At the DFT-PBEsol level, intermetallic Ag3Au5 (No. 38) shows a lowest ω_opt(Γ) (< 0 if imaginary) of 50.89 cm-1.
At the PET-OMAD-S (machine-learned potential) level, intermetallic MgAu2Sn (No. 123) shows a lowest ω_opt(Γ) (< 0 if imaginary) of 23.73 cm-1.
According to HSE06+D3(BJ), Cl4In3O4V (No. 42) has a lowest ω_opt(Γ) (< 0 if imaginary) of 80.79 cm-1.
At the DFT (r2SCAN) level, Sr3CaSe8 (P2) (+1.6% uniaxial strain along [001]) shows a lowest ω_opt(Γ) (< 0 if imaginary) of 53.57 cm-1.
According to PET-OMat-S (machine-learned potential), Ba4ZnCuO6 (barium zinc copper oxide) (No. 12) has a lowest ω_opt(Γ) (< 0 if imaginary) of 75.60 cm-1.
According to MACE-MPA-0 (machine-learned potential), AuLaO2S (No. 4) (-1.2% biaxial strain in the (001) plane) (remark: doubtful: this method may have relaxed the cell to another structure than the given one) has a lowest ω_opt(Γ) (< 0 if imaginary) of 56.44 cm-1.
At the SevenNet-0 (machine-learned potential) level, RbNaZnS2 (rubidium sodium zinc sulfide) (No. 15) shows a lowest ω_opt(Γ) (< 0 if imaginary) of 37.75 cm-1.
According to DFT (r2SCAN), intermetallic LiLuNiSn (No. 216) (-1% biaxial strain in the (001) plane) has a lowest ω_opt(Γ) (< 0 if imaginary) of 145.2 cm-1.
At the DFT-PBEsol level, Mg2HgZnSe4 (I-42m) shows a lowest ω_opt(Γ) (< 0 if imaginary) of 39.48 cm-1.
At the hybrid DFT (HSE06) level, SSe3Zn4 (No. 156) shows a lowest ω_opt(Γ) (< 0 if imaginary) of 44.96 cm-1.
According to DFT (r2SCAN), CGe9 (No. 160) (on the lattice of Si9C) has a lowest ω_opt(Γ) (< 0 if imaginary) of 45.19 cm-1.
At the DFT (r2SCAN) level, FrYSe2 (francium yttrium selenide) (No. 166) (+0.8% uniaxial strain along [11-20]) shows a lowest ω_opt(Γ) (< 0 if imaginary) of 47.20 cm-1.
According to HISS, intermetallic Nb2Ni (No. 69) has a lowest ω_opt(Γ) (< 0 if imaginary) of 135.4 cm-1.
At the B1WC level, HNZr (No. 216) shows a lowest ω_opt(Γ) (< 0 if imaginary) of 369.0 cm-1.
At the PET-OMat-S (machine-learned potential) level, MoCo3 (Pm-3m) shows a lowest ω_opt(Γ) (< 0 if imaginary) of 154.2 cm-1.
At the PET-OMAD-S (machine-learned potential) level, BrI2Na3 (No. 139) shows a lowest ω_opt(Γ) (< 0 if imaginary) of 35.06 cm-1.
According to EAM (force field), intermetallic TaNi2Cu (No. 47) (remark: doubtful: it relaxed to a cell whose proportions differ from the given one's by over 8%) has a lowest ω_opt(Γ) (< 0 if imaginary) of 96.91 cm-1.
According to PET-OMAD-S (machine-learned potential), Ta2MoN3 (tantalum molybdenum nitride) (No. 189) has a lowest ω_opt(Γ) (< 0 if imaginary) of 176.2 cm-1.
At the MACE-MPA-0 (machine-learned potential) level, intermetallic V4MoAl (No. 123) (at 4 GPa) shows a lowest ω_opt(Γ) (< 0 if imaginary) of 92.20 cm-1.
According to DFT-PBEsol, rhombohedral lithium niobate (No. 161) (-0.5% biaxial strain in the (0001) plane) has a lowest ω_opt(Γ) (< 0 if imaginary) of 151.4 cm-1, a lattice thermal conductivity at room temperature, averaged over x, y and z of 4.510 W/mK, a lattice thermal conductivity perpendicular to the c axis at room temperature of 4.105 W/mK, a lattice thermal conductivity in the c direction at room temperature of 5.319 W/mK and a direction-averaged lattice contribution to the thermal conductivity at room temperature with every element isotopically pure of 4.518 W/mK. As measured, unstrained LiNbO3 (R3c) has a thermal conductivity of 4.5 W/(m K) (single crystal, in the basal plane, 300 K) and a thermal conductivity of 4.4 W/(m K) (single crystal, along c, 300 K). As measured, unstrained LiNbO3 (trigonal, R3c) has a thermal conductivity of 4.2 W/(m K) (298 K).
According to DFT-PBEsol, BGa2As2Sb (P3m1) has a lowest ω_opt(Γ) (< 0 if imaginary) of 54.19 cm-1.
According to SevenNet-0 (machine-learned potential), PbVS3 (lead vanadium sulfide) (No. 36) has a lowest ω_opt(Γ) (< 0 if imaginary) of -41.98 cm-1.
According to DFT-PBEsol, Sr2SiS4 (Ama2) has a lowest ω_opt(Γ) (< 0 if imaginary) of 43.87 cm-1.
At the DFT-PBEsol level, YVO4 (yttrium orthovanadate) (No. 141) (at 6 GPa) shows a lowest ω_opt(Γ) (< 0 if imaginary) of 24.46 cm-1, a lattice thermal conductivity at room temperature, averaged over x, y and z of 5.945 W/mK, a lattice thermal conductivity perpendicular to the c axis at room temperature of 5.584 W/mK, a lattice thermal conductivity in the c direction at room temperature of 6.665 W/mK and a direction-averaged lattice contribution to the thermal conductivity at room temperature with every element isotopically pure of 5.948 W/mK. Experimentally, YVO4 (I41/amd) has a thermal conductivity of 7 W/(m K) (single crystal, along a, undoped, approximate literature average) and a thermal conductivity of 9.5 W/(m K) (single crystal, along c, undoped, approximate literature average). Experimentally, YVO4 (I41/amd) at ambient pressure has a thermal conductivity of 8.9 W/(m K) (in the basal plane, 295 K, quasi-one-dimensional flash method).
According to PET-OMat-S (machine-learned potential), Hf2TaInC (hafnium tantalum indium carbide) (No. 123) has a lowest ω_opt(Γ) (< 0 if imaginary) of 86.30 cm-1.
According to MACE-MPA-0 (machine-learned potential), BaCu2NSi2 (No. 139) has a lowest ω_opt(Γ) (< 0 if imaginary) of 85.81 cm-1.
According to r²SCAN+rVV10, SnSe (tin selenide) (No. 42) (at 3 GPa) has a lowest ω_opt(Γ) (< 0 if imaginary) of 39.25 cm-1.
According to PET-MAD-S 1.6 (machine-learned potential), SrGeTe2 (R-3m) has a lowest ω_opt(Γ) (< 0 if imaginary) of 53.80 cm-1.
At the PET-OMat-S (machine-learned potential) level, Ge2Pb2STe3 (No. 160) (+3.6% biaxial strain in the (0001) plane) shows a lowest ω_opt(Γ) (< 0 if imaginary) of -36.39 cm-1.
According to DFT (r2SCAN), intermetallic TiTaCr4 (No. 216) (+2% biaxial strain in the (110) plane) has a lowest ω_opt(Γ) (< 0 if imaginary) of 168.9 cm-1.
According to DFT (r2SCAN), BaZrP2 (R-3m) has a lowest ω_opt(Γ) (< 0 if imaginary) of 95.91 cm-1.
At the DFT (r2SCAN) level, Y2ScInO (yttrium scandium indium oxide) (No. 123) shows a lowest ω_opt(Γ) (< 0 if imaginary) of 108.7 cm-1.